Computed values

r2SCAN gives Sn3PdRh2Y3 in #189 an ωp of 3.5 eV, a root-mean-square Fermi velocity of 0.51 ×10⁶ m/s, an ω_log of 11 meV, a ħω̄_2 of 14 meV, an electron-phonon coupling constant λ times mean square phonon energy of 58 meV² and a phonon energy ħω where cumulative λ(ω) reaches λ/2 of 13 meV.
r2SCAN gives strontium subnitride (Sr2N) in #166 an ωp of 2.6 eV, a root-mean-square Fermi velocity of 0.52 ×10⁶ m/s, an ω_log of 21 meV, a ħω̄_2 of 28 meV, an electron-phonon coupling constant λ times mean square phonon energy of 61 meV² and a phonon energy ħω where cumulative λ(ω) reaches λ/2 of 19 meV.
r2SCAN predicts that Zn17Nd2 in #166 has a plasma frequency along the a axis of 4.2 eV and a ħω_p,c of 4.4 eV.
PBEsol with spin–orbit coupling predicts that IrO2 in P42/mnm has an ωp of 3.3 eV, a root-mean-square Fermi velocity of 0.31 ×10⁶ m/s, an ω_log of 47 meV, a ħω̄_2 of 62 meV, an electron-phonon coupling constant λ times mean square phonon energy of 690 meV² and a phonon energy ħω where cumulative λ(ω) reaches λ/2 of 47 meV.
PBEsol with spin–orbit coupling gives GaTa2C MAX phase an ωp of 4.8 eV, a root-mean-square Fermi velocity of 0.54 ×10⁶ m/s, a spin-summed density of states at the Fermi energy of 0.42 per eV per atom, an electron–phonon coupling constant λ of 0.41, a transport EPC parameter of 0.43 and a median phonon energy weighted by α_tr²F(ω)/ω of 18 meV.
r2SCAN gives L12 Rh3V an ωp of 5.7 eV, a root-mean-square Fermi velocity of 0.57 ×10⁶ m/s, a spin-summed density of states at the Fermi energy of 0.50 per eV per atom, an electron–phonon coupling constant λ of 0.29, a transport EPC parameter of 0.29 and a median phonon energy weighted by α_tr²F(ω)/ω of 21 meV.
r2SCAN predicts that Ni2La2GeAs in #187 has an ωp of 2.9 eV, a root-mean-square Fermi velocity of 0.38 ×10⁶ m/s, a spin-summed density of states at the Fermi energy of 0.45 per eV per atom, an electron–phonon coupling constant λ of 0.32, a transport EPC parameter of 0.33 and a median phonon energy weighted by α_tr²F(ω)/ω of 14 meV.
r2SCAN gives Ti2BN in #63 a plasma frequency along the a axis of 3.9 eV, a Drude plasma frequency along b of 3.1 eV and a ħω_p,c of 4.2 eV.
r2SCAN gives anti-NiAs-type niobium nitride a plasma frequency along the a axis of 2.9 eV and a ħω_p,c of 3.5 eV. In the lab, NbN (Fm-3m) shows a plasma energy of 10.6 eV (film, ellipsometry).
PBEsol gives Mn2BaGe2 in #139 a spin-resolved plasma frequency ωp (each spin) of 1.3 eV, a density of states at the Fermi level per spin of 0.19 per eV per atom, a spin-resolved e–ph coupling parameter, either spin of 0.23 and a transport e-ph coupling strength for each spin direction of 0.23.
r2SCAN predicts that V2CP MAX phase has a plasma frequency along the a axis of 3.8 eV and a ħω_p,c of 4.8 eV.
r2SCAN gives hexagonal dinickel phosphide an ωp of 3.8 eV, a root-mean-square Fermi velocity of 0.30 ×10⁶ m/s, a spin-summed density of states at the Fermi energy of 0.67 per eV per atom, an electron–phonon coupling constant λ of 0.49, a transport EPC parameter of 0.55 and a median phonon energy weighted by α_tr²F(ω)/ω of 16 meV.
r2SCAN predicts that NiCa2Si3 in #69 has an ωp of 3.4 eV, a root-mean-square Fermi velocity of 0.48 ×10⁶ m/s, an ω_log of 25 meV, a ħω̄_2 of 30 meV, an electron-phonon coupling constant λ times mean square phonon energy of 260 meV² and a phonon energy ħω where cumulative λ(ω) reaches λ/2 of 26 meV.
r2SCAN predicts that InRh3Sc2 in #164 has an ωp of 2.2 eV, a root-mean-square Fermi velocity of 0.40 ×10⁶ m/s, an ω_log of 17 meV, a ħω̄_2 of 21 meV, an electron-phonon coupling constant λ times mean square phonon energy of 31 meV² and a phonon energy ħω where cumulative λ(ω) reaches λ/2 of 18 meV.